- Cd₂TeSe [I4̄2d]: DFT-r2SCAN refractive index for light polarized perpendicular to the c axis 2.657, nc 2.665
- Cu₃NbTe₂Se₂ [Cmm2]: DFT-r2SCAN na 2.968, index of refraction for b-polarized light 2.836, nc 2.849
- CuInSiSe₄ [I4̄]: DFT-r2SCAN refractive index for light polarized perpendicular to the c axis 2.756, nc 2.738
- RbPbPS₄ [P2₁2₁2₁]: DFT-r2SCAN na 2.347, index of refraction for b-polarized light 2.271, nc 2.010
- BaZnTe₂O₇ [Ama2]: DFT-r2SCAN na 2.011, index of refraction for b-polarized light 1.871, nc 2.093
- tungsten diselenide [P6̄m2]: r2SCAN and r2SCAN+rVV10 refractive index for light polarized perpendicular to the c axis 3.624, nc 2.105; vs measured: WSe2 (P63/mmc): refractive index 3.99 (at 1550 nm, in the basal plane, spectroscopic ellipsometry), refractive index 4.5
- KZnSb [P6̄m2]: r2SCAN and r2SCAN+rVV10 refractive index for light polarized perpendicular to the c axis 3.424, nc 2.049
- BeSiSb₂ [I4̄2d]: r2SCAN and r2SCAN+rVV10 refractive index for light polarized perpendicular to the c axis 3.487, nc 3.472
- Tl₃Ga₉O₂S₁₃ [P6̄]: DFT-r2SCAN refractive index for light polarized perpendicular to the c axis 2.338, nc 2.350
- Sn(PF6)F [P1]: r2SCAN and r2SCAN+rVV10 n for E ∥ (θ = 49° from z, φ = 72° from x) 1.575, n for E ∥ (θ = 61° from z, φ = −47° from x) 1.583, n for E ∥ (θ = 55° from z, φ = −160° from x) 1.592
- chalcopyrite ZnSiSb₂: r2SCAN and r2SCAN+rVV10 refractive index for light polarized perpendicular to the c axis 3.754, nc 3.800
- C8H4O4Sn [C2]: DFT-r2SCAN index of refraction for b-polarized light 1.744, n for E ∥ (θ = 17° from z, φ = 180° from x) 1.763, n for E ∥ (θ = 73° from z, φ = 0° from x) 1.980